compound  space group  case  experiment  functional  remark  result
MgSO3  R-3  -  -  r2SCAN meta-GGA  -  field gradient Vzz (Mg) 1.04 ×10²¹ V/m²; field gradient's asymmetry (Mg) 0.89; quadrupole coupling size (Mg) 4.99 MHz; highest NQR line (Mg) 1.34 MHz; field gradient Vzz (S) -22.4 ×10²¹ V/m²; field gradient's asymmetry (S) 0.01
Mn5OF11  P1  -  -  r2SCAN+U shifted to the HSE06 gap  -  calculated onset above band gap 0.15 eV; onset of direct absorption at 10 per μm 1.77 eV; direct absorption at 589 nm 26 per μm; efficiency of an ideal solar cell 0.5 μm thick by direct absorption 26.7 %
AgCu3Ge4Y2  P-4m2  -  -  r2SCAN meta-GGA  -  volume 17.5 Å³/atom
ZrSnS4  Pmn21  -  -  HSE06 hybrid DFT  -  calculated band gap 0.93 eV
K2MnO7V2  P-42_1m  -  -  r2SCAN+U  -  energy of formation -2.39 eV/atom
AlAu4LaSc2  R-3m  -  -  r2SCAN meta-GGA  -  unscreened plasma energy of free electrons 2.53 eV; least unscreened plasma energy over polarisations 2.38 eV; lowest plasmon 12.41 eV; plasmonic quality −ε1/ε2 at 633 nm 0.73; sunlight absorbed by an opaque piece 39 %; daylight through a 10 nm film 38 %
Mg2MnO4  Cmmm  at T = 600 K  -  r2SCAN+U  -  lattice thermal conductivity 10 W/(m K); isotopically pure lattice thermal conductivity 10 W/(m K); lattice thermal conductivity in 100 nm grains 8.3 W/(m K); lattice thermal diffusivity 2.8 mm²/s; isochoric heat capacity 3.67 MJ/(m³ K); heat capacity weighted anharmonic linewidth percent of frequency 2.2
kesterite CZTSe  -  pressurized to 4.5 GPa  Cu2ZnSnSe4 (I-42m) at ambient pressure: volume = 22.93 Å³/atom (diffraction)  PET-OMAD-S (machine-learned potential)  -  volume 21.3 Å³/atom
Bi2O2S  Pnnm  -  -  HSE06 hybrid DFT  -  volume 17.9 Å³/atom
Ag6CaO8  Fm-3m  -  -  r2SCAN meta-GGA  -  bulk modulus 110 GPa
AlInSe3TeZn  P1  at T = 600 K  -  r2SCAN+rVV10  -  cubic forces at classical thermal displacements percent of harmonic 26; four phonon percent of heat carrying phonons scattering 15; tunnelling percent of conductivity 3
Ar(100)/CaSb2O6(10-12) stack  -  -  -  r2SCAN+rVV10 with HSE06 band edges  -  valence offset (film less substrate) -2.33 eV; conduction offset (film less substrate) 3.28 eV
SrSiO3  Pm-3m  F on O's site, in the growth that favours it most  -  r2SCAN with HSE06 band edges  further charges may be stable  formation energy with Fermi level in mid gap -0.06 eV
C8H7CuO2S  Pc  -  -  r2SCAN+rVV10  -  gap slope with pressure 16.5 meV/GPa; calculated gap slope with log volume -0.33 eV; calculated least direct gap slope with log volume -0.33 eV; hydrostatic bulk modulus 20.0 GPa
O6PaV3  R3  -  -  r2SCAN+U  -  magnetisation 0.20 T
CoSi3Y2  P6/mmm  -  -  r2SCAN meta-GGA  -  field gradient Vzz (Co) 3.50 ×10²¹ V/m²; field gradient's asymmetry (Co) 0.00; quadrupole coupling size (Co) 35.5 MHz; highest NQR line (Co) 7.61 MHz; field gradient Vzz (Si) -2.09 ×10²¹ V/m²; field gradient's asymmetry (Si) 0.82
tetragonal BaTiO3(110) with a ScSi(010) overlayer  -  -  -  r2SCAN+rVV10 with HSE06 band edges  this method failed a lab check: a barrier's change between two metals on one substrate  electron barrier 0.03 eV; hole barrier 3.26 eV
tungsten trioxide  Cmcm  -  WO3 (P21/c): electronic permittivity = 5 (300 K), refractive index = 2.3, size of the birefringence = 0.42 (single crystal, 298 K, maximum birefringence, modified Chaulnes method)  r2SCAN meta-GGA  -  electronic permittivity 5.10; ionic permittivity 64.7; refractive index 2.26; birefringence 0.327; reflectance below the gap 0.149; electronic polarisability 7.71 Å³ per formula unit
Al2As3In2P  P-4m2  (110)-plane biaxial strain: +1%  -  HSE12  -  calculated band gap 1.83 eV
Hf2O8SiZr  P-42m  at the lattice parameters of Hf2ZrTiO8  -  DFT-LDA  doubtful  hole mass (harmonic mean over directions) 2.815 m_e
Al2RhSc6  P-62m  -  -  r2SCAN meta-GGA  -  interband ε2 (0.5 eV) 58; interband ε2 (0.75 eV) 46; interband ε2 (1 eV) 33; interband ε2 (1.25 eV) 22; interband ε2 (1.5 eV) 20; interband ε2 (2 eV) 12
AsB2Ga2N3  P3m1  pressurized to 6 GPa  -  rev-vdW-DF2  -  density of states within about 0.2 eV of the Fermi level 0.218 states/eV per atom
Cl4Ga2O (01-1)  P-1  -  -  r2SCAN+rVV10  -  surface energy 0.15 J/m2
CsO8P2Sb  R-3  -  -  r2SCAN shifted to the HSE06 gap  -  refractive index at 589 nm (across c) 1.62; refractive index at 589 nm (along c) 1.67